First-principles data

At the HSE06+D3 level, the bismuth gallium oxide BiGaO₃ (Cm) shows a volume of 12.6 Å³ per atom.
At the r2SCAN meta-GGA level, the lithium titanium boride LiTiB₄ (P6/mmm) shows a volume of 8.9 Å³ per atom.
At the r²SCAN+U level, Cs5Co2F12 (P4/m) shows a volume of 20.0 Å³ per atom.
According to PET-MAD-S 1.6 (machine-learned potential), Al (Fm3̄m) (under uniaxial strain of +0.5% in the [110] direction) has a volume of 16.0 Å³ per atom. Experiment gives unstrained Al (Fm-3m) a volume of 16.60 Å³/atom (diffraction).
According to r2SCAN meta-GGA, As₂Ru₃TeZr₃ (P6̄2m) has a volume of 17.2 Å³ per atom.
According to r2SCAN meta-GGA, AlAg intermetallic (R3̄m) has a volume of 16.4 Å³ per atom.
According to DFT (PBE), the scandium sulfide ScS₂ (Pa3̄) has a volume of 20.5 Å³ per atom.
At the HSEsol level, ILaSe (P6₃/mmc) shows a volume of 28.5 Å³ per atom.
At the r²SCANh level, the potassium lithium titanium oxide KLi₃TiO₄ (Fmm2) shows a volume of 12.1 Å³ per atom.
According to r2SCAN meta-GGA, the hafnium manganese arsenide HfMnAs₂ (P3m1) has a volume of 22.0 Å³ per atom.
At the r²SCAN+rVV10 level, Cd₃O₈P₂Zn₂ (P2₁/c) shows a volume of 14.6 Å³ per atom.
According to r²SCAN+rVV10, the lithium gold oxide LiAuO₂ (C2/m) has a volume of 11.0 Å³ per atom.
According to DFT (PBEsol), Li (Im3̄m) (0.5 GPa) has a volume of 19.5 Å³ per atom. In experiments on Li (Im-3m) at ambient pressure, the volume is 21.63 Å³/atom (293 K, diffraction).
According to r2SCAN meta-GGA, Mg2NF (I41/amd) has a volume of 10.9 Å³ per atom. Measurements on it find a volume of 11.00 Å³/atom (diffraction).
According to r2SCAN meta-GGA, the titanium niobium phosphide TiNb₃P₈ (Pm) has a volume of 15.9 Å³ per atom.
According to r²SCAN+rVV10, In₂P₄SiZn (I4̄2m) has a volume of 22.0 Å³ per atom.
According to r2SCAN meta-GGA, B₂MgO₈Si₂ (Pnma) has a volume of 9.8 Å³ per atom.
According to r²SCAN+rVV10, the lead sulfide PbS₃ (P4̄2₁m) has a volume of 22.0 Å³ per atom.
According to r²SCAN+rVV10, AlFO₄Sr₃ (I4/mcm) has a volume of 14.0 Å³ per atom.
At the r²SCAN+D4 level, BiFTe (P6₃mc) shows a volume of 27.2 Å³ per atom.
According to r²SCAN+rVV10, the chromium fluoride CrF₆ (R3̄) has a volume of 12.0 Å³ per atom.
At the r²SCAN+rVV10 level, the silver bismuth gold selenide AgBi₂AuSe₄ (C2/c) shows a volume of 25.8 Å³ per atom.
At the optB86b-vdW level, BiH₂S₆Ta₃ (C2/m) (treated as non-magnetic) shows a volume of 18.0 Å³ per atom.
At the PET-OMat-S (machine-learned potential) level, Ga4PN3 (P-43m) shows a volume of 13.8 Å³ per atom.
According to r²SCAN+D4, Sc2CF2 (P-3m1) has a volume of 12.3 Å³ per atom.
According to r²SCAN+rVV10, La₄N₂S₃ (Pnnm) has a volume of 23.3 Å³ per atom.
At the r2SCAN meta-GGA level, Pb2WO5 (C2/m) shows a volume of 17.6 Å³ per atom.
According to r2SCAN meta-GGA, the strontium yttrium rhodium oxide Sr₃YRhO₆ (R3̄c) has a volume of 14.2 Å³ per atom.
According to DFT (PBEsol), zinc-blende CdS (F4̄3m) (0.5 GPa) has a volume of 24.4 Å³ per atom. When CdS (F-43m) at ambient pressure is measured, the volume is 24.81 Å³/atom (diffraction).
At the r²SCAN+U level, the chromium fluoride CrF₃ (Fddd) shows a volume of 12.2 Å³ per atom.
According to r2SCAN meta-GGA, MoCu₄Be₇ intermetallic (P3m1) has a volume of 9.7 Å³ per atom.
At the r²SCAN+rVV10 level, the potassium calcium phosphide KCaP (P6₃/mmc) shows a volume of 24.8 Å³ per atom.